Computed values

r2SCAN run on Na2UTiO6 (P21/c) finished: atomic volume = 12.2 Å3/atom
PET-OMat-S (machine-learned potential) run on LaAlGe (I41md) finished: atomic volume = 23.7 Å3/atom [measured: volume 23.23 Å³/atom (diffraction)]